First-principles data

We ran r²SCAN on melt-quenched amorphous WB (atomic ratio W:B = 60:40) (remark: a learned potential made the glass; this method failed its lab check) and found that its total thermal conductivity κ at 300 K is 4.90 W/(m·K), its electronic thermal conductivity at 300 K is 4.36 W/(m·K) and its lattice thermal conductivity κL at 300 K is 0.54 W/(m·K).
When vanadium on the tin site in tetragonal perovskite strontium tin oxide is calculated with HSE06, the trap level Et − Ev (0/+1) is 1.87 eV, the trap depth Ec − Et (0/+1) is 1.61 eV, the trap level Et − Ev (−1/0) is 2.92 eV and the trap depth Ec − Et (−1/0) is 0.56 eV.
When C5H9ErN2O8 (#20) is calculated with r2SCAN+rVV10, the average electron effective mass is 6.10 m_e.
When Ba4Ga4SnSe12 (#114) is calculated with r2SCAN+rVV10, the bulk-to-shear modulus ratio is 2.11, the longitudinal sound velocity is 3.38 km s⁻¹, the transverse sound velocity is 1.82 km s⁻¹, the average acoustic velocity is 2.03 km s⁻¹, the characteristic Debye temperature Θ is 198 K and the κph,min is 0.42 W/(m·K).
When Bi14Mo5O36 (#5) is calculated with r²SCAN, the effective e33 along the optimum direction is 0.93 C m⁻², the longitudinal d_max is 7.6 pC/N, the maximum shear piezoelectric response d_shear is 10.2 pC/N, the absolute hydrostatic piezoelectric constant dh is 9.3 pC/N, the largest longitudinal piezoelectric voltage constant is 20.3 mV m/N and the maximum k_t² is 1.9 %.
We ran r2SCAN+rVV10 on the cubic ScAl3(100)/cubic RuAl(110) interface and found that its interfacial work of separation is 4.14 J/m2, its smallest cross-interface atomic separation is 2.52 Å and its work function of ScAl3 minus that of RuAl is -0.356 eV.
When TiAl2 (Cmmm) (+2.25% shear strain between [100] and [001]) is calculated with r²SCAN (remark: without LO-TO splitting), the top zone-centre optical mode is 370 cm⁻¹.
We ran r2SCAN with HSE06 band edges on magnesium on the copper site in CuGaSeS (#24) (at the defect's most favorable μ limit) and found that its formation energy ΔEf with the Fermi level at the center of the bandgap is 0.58 eV.
When Rb3P6N11 (#213) is calculated with r²SCAN, the centre of the most intense infrared absorption band is 1113 cm⁻¹, the band strength A of the most intense IR absorption is 7182 km/mol, the ΣI_IR is 22992 km/mol and the highest longitudinal-optic (LO) polar mode frequency is 1257 cm⁻¹.
We ran r2SCAN+rVV10 on Cs3Pb2Br4Cl3 (Imm2) and found that its DOS effective mass md* of the conduction band is 0.93 m_e, its effective conduction band density of states (300 K) is 2.3e+19 per cm³, its energy distance from the lowest conduction band to the next is 0.16 eV, its effective hole mass is 0.35 m_e, its m*_DOS,h is 0.77 m_e and its valence band effective density of states Nv at 300 K is 1.7e+19 per cm³.
We ran r2SCAN+rVV10 on CH3LiO3 (Pna21) and found that its average self-force constant of Li is 88 N/m, its average self-force constant of H is 237 N/m, its average self-force constant of C is 933 N/m and its average self-force constant of O is 465 N/m.
We ran r²SCAN on Mg2Pd3Cu3 (Pmmm) and found that its average QTAIM charge of Mg is 1.60 e, its average QTAIM charge of Pd is -0.87 e and its average QTAIM charge of Cu is -0.20 e.
When C18H20N8NiO2 (#2) is calculated with HSE06, the theoretical energy band gap is 3.60 eV.
When LiLuNiGe (#216) is calculated with PET-OMat-S (machine-learned potential), the cell volume per atom is 14.9 Å³/atom.
When Ba3SmInS6 (#167) (temp. 600 K) is calculated with r2SCAN+rVV10, the a-axis κph within one 100 nm crystallite is 0.77 W/(m·K), the κL along b in a single 100 nm grain is 0.77 W/(m·K) and the grain-interior phonon thermal conductivity parallel to c at 100 nm grain size is 1.1 W/(m·K).
We ran r²SCAN on ZnGeF6 (P-31c) (at 600 K) and found that its lattice contribution to the thermal conductivity is 2.6 W/(m·K), its lattice thermal conductivity κl in the absence of isotopic disorder is 2.6 W/(m·K), its lattice thermal conductivity of a polycrystal with 100 nm grains is 2.2 W/(m·K), its lattice contribution to the thermal diffusivity is 0.75 mm²/s, its isochoric volumetric heat capacity is 3.40 MJ/(m³ K) and its heat-capacity-weighted mean anharmonic linewidth relative to frequency (%) is 5.6.
We ran r2SCAN+rVV10 with HSE06 band edges on nickel on the gallium site in YGaS3 (#40) and found that its emission linewidth at 300 K for electron capture by the 0 charge state is 0.41 eV.
We ran r²SCAN on Ti3Re4Si (#47) and found that its formation energy is -0.41 eV per atom.
When TaPd6Ag (#123) is calculated with r²SCAN, the first-neighbor distance r(Pd–Pd) is 2.73 Å, the dNN(Ta–Pd) is 2.73 Å and the dNN(Pd–Ag) is 2.79 Å.
We ran r2SCAN+rVV10 shifted to the HSE06 gap on Ba2MgS3 (#62) and found that its RI at 589 nm (along a) is 2.21, its refractive index along the b axis at 589 nm is 2.21 and its index of refraction for c-polarized light (589 nm) is 2.23.
We ran HSE06 on the tin vacancy in antiperovskite Sr3SnO (remark: further charges may be stable) and found that its trap level Et − Ev (+1/+2) is 0.16 eV, its trap depth Ec − Et (+1/+2) is 0.00 eV, its trap level Et − Ev (0/+1) is 0.16 eV and its trap depth Ec − Et (0/+1) is 0.00 eV.
When K3Mg2ZnF9 (#164) is calculated with r²SCAN, the K 3p electron count per atom (filled states) is 6.0, the mean energy of the filled potassium 3p states measured from the valence band edge is -9.87 eV, the Zn 3d electron count per atom (filled states) is 10, the mean energy of the filled zinc 3d states measured from the valence band edge is -2.38 eV, the F 2p electron count per atom (filled states) is 5.8 and the mean energy of the filled fluorine 2p states measured from the valence band edge is -1.82 eV.
When Ba2Ag4Sn3As (#115) is calculated with GAM, the cell volume per atom is 28.9 Å³/atom.
We ran r2SCAN+rVV10 with HSE06 band edges on the trigonal CaZn2As2(10-11)/orthorhombic FeAs2(001) heterojunction and found that its ΔEv (CaZn2As2 relative to FeAs2) is 0.251 eV and its ΔEc (CaZn2As2 relative to FeAs2) is 0.141 eV.
We ran r²SCAN on LaCoPdSi2 (#119) and found that its formation energy is -0.79 eV per atom.
When V23C6 (#225) is calculated with r²SCAN, the cell volume per atom is 11.3 Å³/atom.
When RuTe2 (Pa-3) is calculated with r²SCAN, the E above hull is 11 meV atom⁻¹, the E_coh per atom is 4.00 eV per atom, the ρ_calc is 8.85 g/cm³ and the spin-orbit-corrected formation energy per atom is -0.375 eV per atom. Measurements on it find a density of 9.066 g/cm³ (pyrite) and a formation enthalpy of -179 kJ/mol (pyrite type, 298 K).
When ZnCd5Se6 (#157) is calculated with WC, the cell volume per atom is 27.4 Å³/atom.
We ran r²SCAN on the 119Sn Mössbauer spectrum of BaPtSn (C2/m) and found that its tin isomer shift referenced to SnO2 or CaSnO3 is 1.94 mm/s, its Sn Mössbauer ΔEQ is -1.30 mm/s, its Vzz(Sn) is 14.2 ×10²¹ V/m² and its EFG asymmetry parameter η at the Sn site is 0.81.
When Ti2CoCu (#123) is calculated with r²SCAN, the Vzz(Ti) is 0.96 ×10²¹ V/m², the EFG asymmetry parameter η at the Ti site is 0.47, the Ti quadrupolar coupling constant CQ (absolute value) is 5.75 MHz, the highest ν_NQR(Ti) is 1.20 MHz, the Vzz(Co) is -0.80 ×10²¹ V/m² and the EFG asymmetry parameter η at the Co site is 0.00.
We ran B3LYP on kyawthuite (bismuth antimonate) and found that its εs is 18.0. Experiment gives BiSbO4 (C2/c) a static permittivity of 19.3 (powder, microwave dielectric measurement).
When CoPtBe2 (#225) is calculated with r²SCAN, the mean Co Bader volume is 12.5 Å³, the mean Pt Bader volume is 23.8 Å³ and the mean Be Bader volume is 1.9 Å³.